r²SCAN+D4 predicts that CsAcTeSe (space group R3m, rhombohedral) (remark: without LO-TO splitting) has a highest Γ-point phonon frequency of 133 cm-1.

PBEsol predicts that NaCa2CsCl6 (space group R3) (on the lattice of NaSr2CsCl6) (remark: without LO-TO splitting) has a highest Γ-point phonon frequency of 226 cm-1.

r2SCAN gives ZrGaAl2 (space group I4/mmm, tetragonal) (P = 5 GPa) (remark: without LO-TO splitting) a highest Γ-point phonon frequency of 327 cm-1.

r2SCAN predicts that In2Ga2As3Sb (space group P3m1, trigonal) (+0.8% axial strain in the [1-100] direction) (remark: without LO-TO splitting) has a highest Γ-point phonon frequency of 250 cm-1.

PET-OMat-S (machine-learned potential) predicts that In4Al2AsSb5 (space group P3m1) (+2% biaxial strain in the (0001) plane) (remark: without LO-TO splitting) has a highest Γ-point phonon frequency of 298 cm-1.

r2SCAN predicts that strontium diselenite (space group P-1, triclinic) (remark: without LO-TO splitting) has a highest Γ-point phonon frequency of 886 cm-1.

r²SCAN+rVV10 gives magnesium metagermanate (space group P2_1/m, monoclinic) (remark: without LO-TO splitting) a highest Γ-point phonon frequency of 878 cm-1. In the lab, MgGeO3 (R-3) shows a highest zone-centre phonon of 719 cm⁻¹ (powder, 293 K, Raman spectroscopy).

PBEsol gives Cd4S2SeTe (space group P-4m2, tetragonal) (remark: without LO-TO splitting) a highest Γ-point phonon frequency of 267 cm-1.

r2SCAN predicts that Sc4S3O3 (space group C2, monoclinic) (in the Ti4S3O3 lattice) (remark: without LO-TO splitting) has a highest Γ-point phonon frequency of 710 cm-1.

PET-OMat-S (machine-learned potential) gives dithallium sulfide (space group P-3m1, trigonal) (in the Tl2Se lattice) (remark: without LO-TO splitting) a highest Γ-point phonon frequency of 164 cm-1.

revPBE0+SOC gives MgTiF6 (space group R-3) (remark: without LO-TO splitting) a highest Γ-point phonon frequency of 668 cm-1.

LDA gives ZrAu7 (space group Fm-3m, cubic) (remark: without LO-TO splitting) a highest Γ-point phonon frequency of 181 cm-1.

r²SCAN+U gives CoGe (space group Pnma) (remark: without LO-TO splitting) a highest Γ-point phonon frequency of 283 cm-1.

PBEsol gives SrAu4CuGa2 (space group R-3m, rhombohedral) (remark: without LO-TO splitting) a highest Γ-point phonon frequency of 191 cm-1.

MACE-MPA-0 (machine-learned potential) predicts that Cu2CrGeSe4 (space group Pmn21) (remark: without LO-TO splitting) has a highest Γ-point phonon frequency of 227 cm-1.

r2SCAN gives Sr3ScIrO6 (space group R-3c, rhombohedral) (remark: without LO-TO splitting) a highest Γ-point phonon frequency of 624 cm-1.

HSE06 predicts that MoAl (space group P4/mmm) (remark: without LO-TO splitting) has a highest Γ-point phonon frequency of 349 cm-1.

r2SCAN gives InGa2AlP4 (space group Pmm2, orthorhombic) (remark: without LO-TO splitting) a highest Γ-point phonon frequency of 446 cm-1.

r²SCANh gives CdAl4P4Se (space group R3m) (remark: without LO-TO splitting) a highest Γ-point phonon frequency of 466 cm-1.

PBEsol gives GdCuO2 (space group P6_3/mmc, hexagonal) (under biaxial strain of -3% in the (0001) plane, other dimensions fixed) (remark: without LO-TO splitting) a highest Γ-point phonon frequency of 764 cm-1.

MACE-MPA-0 (machine-learned potential) gives V2Cr3 (space group I4/mmm, tetragonal) (+0.5% biaxial strain parallel to (110)) (remark: without LO-TO splitting) a highest Γ-point phonon frequency of 310 cm-1.

r2SCAN predicts that double perovskite Ca2ScNbO6 (remark: without LO-TO splitting) has a highest Γ-point phonon frequency of 793 cm-1.

r²SCAN+D4 gives GaSiO3 (space group P-31m, trigonal) (+2.25% shear, axes [0001] and [11-20]) (remark: without LO-TO splitting) a highest Γ-point phonon frequency of 836 cm-1.

PET-OMAD-S (machine-learned potential) predicts that SrAg5 (space group F-43m, cubic) (remark: without LO-TO splitting) has a highest Γ-point phonon frequency of 226 cm-1.